Computed values

DFT-r2SCAN run on AsCHfTa in P63mc, no. 186 finished: electric field gradient Vzz at Hf = 3.49 ×10²¹ V/m², electric field gradient asymmetry η at the hafnium nucleus = 0.00, magnitude of the Hf quadrupole coupling constant = 284 MHz, highest NQR transition frequency for Hf = 60.9 MHz, electric field gradient Vzz at Ta = -5.58 ×10²¹ V/m², electric field gradient asymmetry η at the tantalum nucleus = 0.00
r2SCAN+rVV10 run on Fm-3m GeTe(100) on I41/amd ScVO4(110) finished: work of separation (WoS) = 0.295 J/m2, shortest distance across the interface = 2.01 Å, interfacial dipole = -0.793 eV
DFT-PBEsol run on AsTaY in I4/mmm, no. 139, biaxially strained by +2.25% in the (001) plane, cell otherwise fixed (remark: without LO-TO splitting) finished: ω_max(Γ) = 206 cm⁻¹
r2SCAN with HSE06 band edges run on Ba2Hf3O8 in C2/m, no. 12, substitutional niobium on the hafnium site (Nb_Hf), site multiplicity 4, Wyckoff letter h, frac. coords 0 0.26 0.5 finished: N_unpaired (q = +1) = 0.00, N_unpaired (q = 0) = 1, N_unpaired (q = -1) = 2, N_unpaired (q = -2) = 3
DFT-r2SCAN run on Cu3Se4Ti (100) in P-43m, no. 215 finished: surface energy σ = 0.5 J/m2
r2SCAN+rVV10 run on C13H17ClN2O3S in P-1 finished: effective mass of electrons = 16.00 m0
r2SCAN+rVV10 run on Br4CuPbTl in P21/m, no. 11 finished: formation enthalpy = -0.8 eV/atom
r2SCAN with HSE06 band edges run on Ba2LaO6Ta in C2/m, no. 12, substitutional chromium on the tantalum site (Cr_Ta) finished: zero-phonon energy for hole capture at a centre of charge -2 = 2.72 eV, reorganisation energy λ for hole capture by a centre of charge -2 = 0.88 eV, mean phonon energy ħω for hole capture at q = -2 = 68 meV, lower bound on the Huang–Rhys factor S for hole capture in charge state -2 = 13.0, classical hole capture barrier from the configuration coordinate diagram (initial charge -2) = 0.96 eV, emission peak energy for radiative hole capture in charge state -2 = 1.84 eV
DFT-r2SCAN run on AgBaF8Pb2 in P-1, no. 2 finished: density-of-states mass of conduction electrons = 21 m0, NC (300 K) = 2.4e+21 cm^-3, energy separation to the next conduction band of the same spin = 3.10 eV, effective hole mass = 11 m0, density of states effective mass of holes = 9.1 m0, effective DOS Nv (T = 300 K) = 6.8e+20 cm^-3
r2SCAN+rVV10 run on Y6SnBi2Te3 in C2/m finished: elastic constant C44 = 65.4 GPa, elastic constant C55 = 30.7 GPa, elastic constant C66 = 27.1 GPa, elastic constant C15 = 17.6 GPa, elastic constant C25 = -8.9 GPa, elastic constant C35 = -7.0 GPa
r2SCAN+U run on GaMnO6Rh in P42nm, no. 102 finished: V/N = 10 Å^3/atom
r2SCAN with HSE06 band edges run on GeO6Te2 in P21/c, no. 14, tellurium interstitial (Te_i), growth conditions giving the lowest defect formation energy (remark: further charges may be stable) finished: formation energy at the VBM for charge state +4 = -4.42 eV, formation energy at the VBM for charge state +3 = -3.22 eV, formation energy at the VBM for charge state +2 = -2.43 eV, formation energy at the VBM for charge state +1 = 0.11 eV, formation energy at the VBM for charge state 0 = 2.76 eV, formation energy at the VBM for charge state -1 = 7.77 eV
r2SCAN+U run on Li3Fe2(PO4)3 in P21/c finished: calculated bandgap energy = 2.8 eV
r2SCAN with spin–orbit coupling run on Sn2O(CN2) (tin(II) oxide carbodiimide) in Pccn, no. 56 finished: intrinsic conductivity normalised by the relaxation time τ at 900 K = 0.00032 ×10¹⁸ per Ω m s
DFT-r2SCAN run on AcOP in Cmcm, no. 63 finished: formation enthalpy = -2.5 eV/atom
DFT-r2SCAN run on AgGa2Mg3 in P4/mmm, no. 123 (remark: metallic, and in good metals electrons carry most of the heat) finished: B/G ratio = 2.95, longitudinal sound velocity = 4.22 km s⁻¹, shear wave velocity = 2.04 km s⁻¹, average acoustic velocity = 2.29 km s⁻¹, characteristic Debye temperature Θ = 258 K, κ_min = 0.66 W/mK
DFT-r2SCAN run on Nb4Ta5W in P4/mmm, no. 123 finished: hyperbolic window width = 0.00 eV, avg. Im ε_inter for λ from 800 to 2500 nm = 13
r2SCAN with HSE06 band edges run on AlIrMgTi in F-43m, no. 216, aluminum vacancy (V_Al) finished: (0/-) acceptor level above the valence band = 0.01 eV, (0/-) acceptor level below the conduction band = 1.61 eV, (-/2-) double acceptor level above the valence band = 0.04 eV, (-/2-) double acceptor level below the conduction band = 1.58 eV, (2-/3-) triple acceptor level above the valence band = 0.10 eV, (2-/3-) triple acceptor level below the conduction band = 1.53 eV
DFT-r2SCAN run on Ca2Rh3Si in R-3m, no. 166 finished: average net Bader charge per Ca atom = 1.31 e, average net Bader charge per Rh atom = -0.91 e, average net Bader charge per Si atom = 0.12 e
DFT-r2SCAN run on AgPd in C2/m, no. 12 finished: ε1 at 633 nm = -7.1, imaginary permittivity ε″ at 633 nm = 17
r2SCAN+U run on Ge2K3O8U in P-3m1, no. 164 finished: effective hole mass parallel to the ab plane = 23 m0, c-axis hole effective mass = 30 m0
DFT-r2SCAN run on B2O9P2Rb2 in P-1, no. 2 finished: density-of-states mass of conduction electrons = 0.52 m0, NC (300 K) = 9.3e+18 cm^-3, ΔE to next CB = 1.98 eV, effective hole mass = 7.7 m0, density of states effective mass of holes = 14 m0, effective DOS Nv (T = 300 K) = 1.3e+21 cm^-3
PBE0 run on Cl4Cs2O2W in Imm2, no. 44 finished: formation enthalpy = -1.8 eV/atom
DFT-r2SCAN run on Mg3N2 (trimagnesium dinitride) in P63/mmc, no. 194, (10-10) surface, d_slab = 9.0 Å finished: calculated smallest direct gap = 0.629 eV; vs observed: bulk Mg3N2 (Ia-3): band gap = 2.8 eV